Q: What does r²SCAN-L give for CdSc2 (P63/mmc)?
A: The cell volume per atom is 22.7 Å^3/atom.

Q: What does r²SCAN+rVV10 give for GaInMgSe4 (I-4) (calculated at 300 K)?
A: The third-order anharmonic force in classically sampled thermal configurations as a percent of the harmonic force is 19, the percentage of the inverse lifetime of heat-carrying phonons due to four-phonon collisions is 9 and the off-diagonal contribution to lattice thermal conductivity in percent is 1.

Task: estimate the PBEsol result for Zn2MgSeTe2 (Imm2) (shear strain of +4.5% between the [100] and [010] directions).
Answer: lowest q = 0 optical phonon frequency ν_opt (minus sign if imaginary) 53.35 cm^-1, one-third of the trace of the high-frequency dielectric tensor 7.332 and orientationally averaged refractive index in the long-wavelength limit 2.708

Q: What does r2SCAN give for NpY2K2O6 (C2/m)?
A: The Np-projected spin moment magnitude from a calculation with spin-orbit coupling is 2.44 Bohr magnetons.

Q: What does r²SCAN+rVV10 give for Ba3Te (R-3m)?
A: The DOS at the Fermi level is 0.89 per eV per atom.

Task: estimate the r2SCAN result for PdAg3YO4 (Pnma).
Answer: theoretical E_gap 1.38 eV

Q: What does r²SCAN+U give for Ni2BiTbO6 (R3)?
A: The density of states effective mass for electrons is 0.45 m_0, the effective density of states in the conduction band at 300 K is 7.6e+18 per cm³, the energy separation to the next conduction band of the same spin is 2.82 eV, the energy offset to the CBM of the other spin channel is 0.01 eV, the effective mass of holes is 6.0 m_0 and the valence-band density-of-states effective mass is 9.9 m_0.

Q: What does HSE06 give for TiZrZn4O8 (C2/m)?
A: The theoretical E_gap is 3.54 eV.

Task: estimate the r2SCAN result for IrSc3O7 (C2221).
Answer: Weiss temperature -135 K

Task: estimate the r2SCAN result for Mg2ZrIn3 (Cmmm).
Answer: ⟨q_Bader⟩(Mg) 1.48 e, ⟨q_Bader⟩(Zr) 0.77 e and ⟨q_Bader⟩(In) -1.24 e

Q: What does optPBE-vdW give for Ti3NbSe6Te2 (P3m1)?
A: The mean density of states in a window of roughly ±0.4 eV centred on E_F is 0.651 states/eV per atom.

Q: What does PET-OMat-S (machine-learned potential) give for Pb2Si (I-4m2)?
A: The lowest q = 0 optical phonon frequency ν_opt (minus sign if imaginary) is 13.65 cm^-1.

Q: What does r2SCAN give for GaZn2Mg2 (Immm)?
A: The mean Bader atomic volume of magnesium is 7.5 Å^3, the mean Bader atomic volume of zinc is 24.7 Å^3 and the mean Bader atomic volume of gallium is 25.2 Å^3.

Q: What does r2SCAN give for Mg on Ga's site next to a vacancy of Ga in zinc-blende GaAs (F-43m) (remark: Mg_Ga–v_Ga can rearrange into a lower defect)?
A: The metastable transition level ε(2−/1−) measured from the VBM is 0.30 eV.

Task: estimate the r2SCAN result for Ga3Ir4TiY2 (P-4m2).
Answer: ε_1 at 633 nm 5.3 and imaginary permittivity ε″ at 633 nm 17

Task: estimate the r²SCAN+U result for WTi2O6 (C2/m) (remark: One compound that might be among its lowest competing phases, W8O21 (from the Materials Project, space group Pbam, with 116 atoms in its primitive cell), went uncalculated, so the energy above the hull may be too low).
Answer: energy above hull (E_hull) 56 meV atom⁻¹

Task: estimate the SevenNet-0 (machine-learned potential) result for Ga5ZnSc (P4/mmm).
Answer: lowest q = 0 optical phonon frequency ν_opt (minus sign if imaginary) 21.91 cm^-1

Task: estimate the PBEsol result for SrGe2Se3 (P-3m1) (remark: doubtful).
Answer: one-third of the trace of the high-frequency dielectric tensor 15.29 and orientationally averaged refractive index in the long-wavelength limit 3.911

Q: What does r²SCAN+rVV10 give for SnTl2Cl2F2 (I4/mmm)?
A: The electron occupation of the 6s subshell per thallium atom is 1.9, the centroid of the occupied Tl 6s PDOS (E_VBM = 0) is -5.03 eV, the electron occupation of the 6p subshell per thallium atom is 0.6, the centroid of the occupied Tl 6p PDOS (E_VBM = 0) is -4.41 eV, the electron occupation of the 5s subshell per tin atom is 1.8 and the centroid of the occupied Sn 5s PDOS (E_VBM = 0) is -4.80 eV.

Task: estimate the HSE06 result for MgCrTiP3O12 (R3c).
Answer: ε_∞ 3.13, index of refraction 1.77, optical anisotropy Δn 0.005, sub-gap reflectivity R 0.077 and α_el 21.2 Å³ per formula unit

Task: estimate the GAM result for AlRhMo2 (Pmmm).
Answer: formation energy -0.19 eV/atom

Q: What does r2SCAN give for Cu3Al (P63/mmc)?
A: The wavelength of the dip in R(λ) is 430 nm and the reflectivity at the dip is 33 %.

Q: What does r2SCAN give for Bi3YO6 (R-3)?
A: The elastic constant C15 is -4.5 GPa.

Task: estimate the r2SCAN result for BaIrF6 (R-3).
Answer: density of states effective mass for electrons 13 m_0, effective density of states in the conduction band at 300 K 1.1e+21 per cm³, energy separation to the next conduction band of the same spin 2.81 eV, energy offset to the CBM of the other spin channel 2.55 eV, effective mass of holes 22 m_0 and valence-band density-of-states effective mass 19 m_0

Task: estimate the r²SCAN+rVV10 result for InAgSe2 (R3m).
Answer: elastic constant C11 70.2 GPa, elastic constant C12 54.9 GPa, elastic constant C13 36.0 GPa, elastic constant C33 63.8 GPa, elastic constant C44 7.6 GPa and elastic constant C14 -3.4 GPa

Q: What does r2SCAN give for Al5Ni3 (C2/c)?
A: The ⟨q_Bader⟩(Ni) is -2.61 e and the ⟨q_Bader⟩(Al) is 1.56 e.

Q: What does HSE06 with spin–orbit coupling give for LaCaON (P4/mmm)?
A: The a-axis electrical conductivity per relaxation time σ/τ of the undoped material at 600 K is 0.00094 ×10¹⁸ per Ω m s, the a-axis electrical conductivity per relaxation time σ/τ of the undoped material at 900 K is 0.033 ×10¹⁸ per Ω m s, the undoped conductivity σ along lattice vector c divided by scattering time τ at 600 K is 0.00015 ×10¹⁸ per Ω m s and the undoped conductivity σ along lattice vector c divided by scattering time τ at 900 K is 0.0054 ×10¹⁸ per Ω m s.

Q: What does r²SCAN+U shifted to the HSE06 gap give for MnBaRbO4 (Pnma)?
A: The long-wavelength refractive index is 1.90, the ε_∞ is 3.61, the refractive index at 589 nm is 1.95, the Δn (long-wavelength limit) is 0.007, the birefringence Δn at 589 nm is 0.012 and the Abbe's number is 21.

Q: What does r2SCAN give for BaRbPO4 (Pnma)?
A: The energy spacing of the two uppermost valence bands is 0.00 eV.

Q: What does r2SCAN give for Rh5Y2GeB2 (P4/mbm)?
A: The reflectivity (450 nm) is 46 %, the reflectivity (550 nm) is 49 %, the reflectivity (633 nm) is 47 % and the reflectivity (650 nm) is 47 %.

Task: estimate the r²SCAN with HSE06 band edges result for the interface between ZrMo2 and AlGaN2 (000-1) (remark: this method failed its lab check).
Answer: n-type Schottky barrier height 0.91 eV and p-type Schottky barrier height 3.28 eV

Q: What does r2SCAN give for CaBiF6 (R-3)?
A: The elastic constant C15 is -2.6 GPa.